DFT results

| Formula | Symmetry | Functional | Bulk modulus B0 [GPa] | measured |
|---|---|---|---|---|
| Zr4P2SeS3 | Pm | rVV10 | 52 | - |
| MgVI4 | #10 | r2SCAN+D3(BJ) | 19 | - |
| Sr5Ag | #123 | PET-MAD-S 1.6 (machine-learned potential) | 14 | - |
| AgCuZnGeTe4 | #82 | GGA-PBEsol | 52 | - |
| Fe2NiSi | P4/mmm | GGA-PBEsol | 225 | - |
| HfZrO | #10 | GGA-PBEsol | 175 | - |
| Fe5Ir3 | Cmmm | r²SCAN | 236 | - |
| Cu2STe | #122 | GGA-PBEsol | 81 | - |
| CaWO3 | #74 | SevenNet-0 (machine-learned potential) | 150 | - |
| alpha-Li2IrO3 | - | GGA-PBE | 119 | bulk modulus = 106 GPa (single crystal, synchrotron single-crystal XRD to 3.8 GPa) |
| Mn3O4 | #141 | revPBE | 104 | bulk modulus = 137.4 GPa |
| Bi2PoTe2 | R-3m | r2SCAN+rVV10 | 31 | - |
| NaCuHgSiSSe3 | P1 | SevenNet-0 (machine-learned potential) | 30 | - |
| YNiRuSi2 | I-4m2 | r²SCAN | 156 | - |
| Fe3Co4 | #139 | MEAM (force field) | 213 | - |
| TiSi2O6 | #15 | r²SCAN | 114 | - |
| Tb3Si2O6Cl5 | #12 | r²SCAN | 59 | - |
| Y5Ni2Bi | #140 | r²SCAN | 63 | - |
| LiScNiSn | #216 | r²SCAN | 99 | - |
| siderite (FeCO3) | - | LAK | 121 | bulk modulus = 123.7 GPa (siderite) |
| LiSn(NH2)3 | #14 | r2SCAN+rVV10 | 13 | - |
| KCrF3 | #123 | r2SCAN+U | 70 | - |
| In2AlN2As | Imm2 | GGA-PBEsol | 109 | - |
| ZrTi2Zn9 | #166 | r²SCAN | 116 | - |
| HoPd2Si | #62 | r²SCAN | 140 | - |
| TaPd2Cu | Pmmn | r²SCAN | 216 | - |
| Sc2SbP | P63/mmc | r²SCAN | 85 | - |
| WPd6In | #123 | r²SCAN | 190 | - |
| SeOF2 | #29 | r2SCAN+rVV10 | 16 | - |
| LiNbSeO6 | #146 | PET-OMat-S (machine-learned potential) | 121 | - |
| Lu2BiPO8 | #5 | SevenNet-0 (machine-learned potential) | 138 | - |
| ThPS | #129 | r²SCAN | 104 | - |